Task: estimate the r²SCAN result for cubic Sr3Rh4As4 (I-43m, #217).
Answer: density 7.03 g/cm³

Task: estimate the r²SCAN result for monoclinic Ca2Pd6Ge (C2/m, #12).
Answer: shear modulus 36.1 GPa, Young's modulus 97.9 GPa, Poisson ratio 0.36, density 8.11 g/cm³, hydrostatic bulk modulus 113 GPa and universal anisotropy index 0.37

Q: What does r2SCAN+U and HSE06 give for LiFePO4 (Cmcm)?
A: The static permittivity is 8.9.

Task: estimate the r²SCAN result for monoclinic Y2Al2Ge3 (C2/m, #12).
Answer: permittivity at 633 nm (ε1) 8.7 and permittivity at 633 nm (ε2) 20

Task: estimate the r²SCAN result for V6CrCo (Pm-3).
Answer: bulk modulus 196 GPa

Q: What does r²SCAN give for tetragonal KPaOS2 (P4/mmm, #123)?
A: The quadrupole coupling size (S) is 4.22 MHz and the highest NQR line (S) is 2.14 MHz.

Q: What does r2SCAN+rVV10 give for the (20-1) surface of NdTh2Sb3Te (Cc) (remark: may be polar)?
A: The surface energy is 1.05 J/m².

Task: estimate the GGA-PBEsol result for Zn2Ge2PAs3 (C2).
Answer: mean electron mass 0.04 electron masses

Q: What does r²SCAN give for tetragonal Rb2AlHF4 (P4/mmm, #123)?
A: The mean electron mass is 1.20 electron masses.

In experiments on PbMoO4 (I41/a) at ambient pressure, the thermal conductivity is 1.5 W/(m K) (same along a and c), the thermal conductivity is 1.5 W/(m K) (295 K, quoted from Pinnow et al.) and the thermal conductivity is 1.5 W/(m K) (along c).
Q: What does GGA-PBEsol give for wulfenite (lead(II) molybdate) (I41/a, #88) (at p = 12 GPa)?
A: The lowest optical phonon at the zone centre (negative if imaginary) is 51.85 cm⁻¹, the mean lattice thermal conductivity at 300 K is 1.848 W/(m K), the lattice thermal conductivity across the c axis at 300 K is 1.918 W/(m K), the lattice thermal conductivity along the c axis at 300 K is 1.708 W/(m K) and the mean lattice thermal conductivity at 300 K with a single isotope of each element is 1.851 W/(m K).

Task: estimate the r²SCAN result for cubic tricopper silicide (Cu3Si) (Fm-3m, #225).
Answer: density of states within about 0.2 eV of the Fermi level 0.214 states/eV per atom, mean Fermi velocity 11.36 10⁵ m/s, elastic constant C11 160.2 GPa, elastic constant C12 163.2 GPa and elastic constant C44 101.6 GPa

Task: estimate the r²SCAN result for orthorhombic AgTa3O8 (Ibam, #72).
Answer: energy above hull 10 meV/atom, cohesive energy 6.85 eV/atom, density 9.70 g/cm³ and formation energy with spin-orbit coupling -2.726 eV/atom

In the lab, NaTaO3 (Pm-3m) shows a volume of 12.15 Å³/atom (diffraction).
Task: estimate the r²SCAN result for cubic NaTaO3 (Pm-3m).
Answer: volume 12.3 Å³ per atom

Task: estimate the TM result for full-Heusler Ba2AuSb (under biaxial strain of +1.5% in the (001) plane).
Answer: computed smallest direct gap 0.941 eV

Q: What does r2SCAN+rVV10 shifted to the HSE06 gap give for K6EuBr8 (Fm-3m)?
A: The refractive index at long wavelengths is 1.57, the electronic permittivity is 2.47, the refractive index at 589 nm is 1.59, the Abbe number is 40, the onset of direct absorption at 1 per μm is 3.94 eV and the computed onset above band gap is 0.75 eV.

Q: What does r2SCAN+rVV10 give for Td-molybdenum(IV) telluride?
A: The states at the Fermi level per eV per atom of its element (Mo 4d) is 0.22, the states at the Fermi level per eV per atom of its element (Te 5s) is 0.003 and the states at the Fermi level per eV per atom of its element (Te 5p) is 0.20.